1. monoclinic LaVOTe2 (C2/m): r2SCAN net spin magnetisation including spin-orbit coupling 2.23 μB per formula unit
2. cubic Laves phase EuRh2: r2SCAN volume dependence of the magnetic moment, ∂ln m/∂ln V 0.21, bulk modulus B 136 GPa
3. triclinic C9H18B10 (P-1): r2SCAN+rVV10 convex hull distance ΔE_hull 133 meV per atom, cohesion energy 4.78 eV atom⁻¹, density ρ 1.19 g/cm3
4. triclinic NaBi6O4(AsO4)4 (P-1): r2SCAN net spin magnetisation including spin-orbit coupling 0.98 μB per formula unit
5. tetragonal ZrV2N (P4/nmm): PET-MAD-S 1.6 (machine-learned potential) ΔHf -0.99 eV atom⁻¹
6. monoclinic AgGa2VO6 (C2/c): r2SCAN shifted to the HSE06 gap RI at 589 nm (almost normal to the bc plane) 1.96, n (λ = 589 nm, E at 3° to c) 2.03, refractive index for 589 nm light polarised parallel to the b-axis 2.03
7. orthorhombic Gd3InO6 (Cmc21): r2SCAN specific heat at constant volume at 298 K 0.301 J/g·K
8. monoclinic Ba2AlGe2 (C2/m): r2SCAN density ρ 4.76 g/cm3, energy relative to competing phases 32 meV per atom, cohesion energy 3.68 eV atom⁻¹, electronic DOS g(EF) 0.21 per eV per atom
9. YScPt4Ga2 (P-6m2): r2SCAN EFG Vzz (Y) -4.90 ×10²¹ V/m², Y quadrupolar asymmetry parameter ηQ 0.00, EFG Vzz (Sc) -1.89 ×10²¹ V/m², Sc quadrupolar asymmetry parameter ηQ 0.00, magnitude of the Sc quadrupole coupling constant 10.0 MHz, highest NQR transition frequency for Sc 2.15 MHz
10. orthorhombic Y3Ru3Zn8 (Immm): r2SCAN reflectance at 450 nm 59 %, reflectance at 550 nm 63 %, reflectance at 633 nm 64 %, reflectance at 650 nm 64 %
11. tetragonal AgGaGeO4 (I-4), evaluated at temperature T = 600 K: r2SCAN lattice contribution to the thermal conductivity along a within one grain of size 100 nm 1.2 W/(m·K), b-axis lattice thermal conductivity of a single 100 nm grain 1.2 W/(m·K), intragrain lattice thermal conductivity along c for a grain size of 100 nm 0.95 W/(m·K)
12. TiCoBi (F-43m): r2SCAN distance between the nearest cobalt and bismuth atoms 2.59 angstrom, distance between the nearest titanium and cobalt atoms 2.59 angstrom
13. orthorhombic BaZnGa2Sn (Imm2): r2SCAN elastic stiffness constant C44 36.8 GPa, elastic stiffness constant C55 28.9 GPa, elastic stiffness constant C66 36.2 GPa
14. Ti3HfC4 (Cmmm): TM D(E) averaged from about 0.2 eV below to about 0.2 eV above EF 0.146 states/eV per atom
15. tetragonal LaCrC (P4/nmm): r2SCAN+rVV10 (remark: elastically unstable) elastic stiffness constant C11 154 GPa, elastic stiffness constant C12 82.1 GPa, elastic stiffness constant C13 27.7 GPa, elastic stiffness constant C33 114 GPa, elastic stiffness constant C44 -12.4 GPa, elastic stiffness constant C66 73.7 GPa
16. monoclinic Sr2SnTe2S2 (P21/m): r2SCAN+rVV10 convex hull distance ΔE_hull 85 meV per atom, cohesion energy 4.07 eV atom⁻¹, density ρ 4.82 g/cm3, formation enthalpy with spin-orbit coupling -1.418 eV atom⁻¹
17. Cu5Ge (C2/m): r2SCAN average Bader charge of Cu 0.02 e, average Bader charge of Ge -0.08 e
18. gamma-triphosphorus pentanitride (Imm2), evaluated at temperature T = 300 K: r2SCAN median speed of heat-carrying phonons along the lowest-κ direction 3.6 km s⁻¹, τ_median of heat carriers along the axis of smallest κ 30 ps
19. monoclinic Ca2GaSbO6 (P21/c), evaluated at temperature T = 300 K: r2SCAN median mean free path of heat carriers 31 nm, median heat-carrier speed 3.8 km s⁻¹, median τ of heat-carrying phonons 7.7 ps
20. tetragonal Y2Cu4As5 (I4/mmm), +1.6% strain applied along the [110] axis: PBEsol atomic volume 17.3 Å³/atom
21. KCaCu2Cl6 (P-1): r2SCAN+U+rVV10 Ca 3d partial density of states at the Fermi level per eV per Ca atom 0.057, Cu 3d partial density of states at the Fermi level per eV per Cu atom 2.40, Cl 3p partial density of states at the Fermi level per eV per Cl atom 0.45
22. triclinic Sr3Ga3N5 (P-1): r2SCAN shifted to the HSE06 gap refractive index at 589 nm in a direction 12° from the b axis 2.39, n (λ = 589 nm, E at 38° to c) 2.43, refractive index at 589 nm in a direction 7° from the a axis 2.44
23. orthorhombic Al2STe2 (Imm2): OFR2 atomic volume 28.5 Å³/atom
24. BiScIrO6 (P-31c): r2SCAN root mean square atomic displacement (O, ∥ c, 298 K) 0.103 angstrom, O RMS displacement ⊥ c at 298 K 0.088 angstrom
25. CsHg2PuBr8 (P-1): r2SCAN+rVV10 magnetization 0.14 T
26. monoclinic Ba6BiP3 (P21/m), electrons: r2SCAN with spin–orbit coupling (remark: The undoped crystal's own electrons and holes change the coefficient by 10 μV/K or more up to 10¹⁸ per cm³ at 600 K and up to 10¹⁹ at 900 K, and the second set's often at heavier doping and lower temperature too. Those values, of which some even have their sign reversed, hang on the gap, and on giving electrons and holes the same relaxation time. r2SCAN usually makes a gap too narrow. HSE06 gives these bands a gap of 0.78 eV) Seebeck coefficient S at T = 900 K and doping concentration 1e+18 cm⁻³ 121 μV K⁻¹, Seebeck coefficient S at T = 900 K and doping concentration 1e+19 cm⁻³ -152 μV K⁻¹, Seebeck coefficient S at T = 900 K and doping concentration 1e+20 cm⁻³ -285 μV K⁻¹, Seebeck coefficient S at T = 900 K and doping concentration 1e+21 cm⁻³ -110 μV K⁻¹
27. VRh (P4/mmm), +2.25% shear strain between [110] and [001]: LDA D(E) averaged from about 0.2 eV below to about 0.2 eV above EF 1.062 states/eV per atom, mean Fermi speed 4.536 10⁵ m/s, total energy per atom referenced to zero strain 2.914 meV per atom, σ_shear 3.198 GPa
28. FeB-type YNi (Pnma), no spin: r2SCAN atomic volume 20.1 Å³/atom [observed: YNi (Pnma): volume = 20.34 Å³/atom (diffraction)]
29. trigonal MnAs2O6 (P-31m): r2SCAN+U magnetic moment 0.00 μ_B/atom
30. monoclinic C21H16N2O (Cc): r2SCAN+rVV10 shifted to the HSE06 gap refractive index along c* at a wavelength of 589 nm 1.89, refractive index for 589 nm light polarised parallel to the b-axis 2.20, a-axis refractive index at 589 nm 2.53
31. Au0.508Co0.492 (Fm-3m), random alloy: r2SCAN atomic volume 14.7 Å³/atom
32. monoclinic FeTc2O8 (C2/m): r2SCAN+rVV10 distance between the nearest technetium and oxygen atoms 1.69 angstrom, distance between the nearest iron and oxygen atoms 1.99 angstrom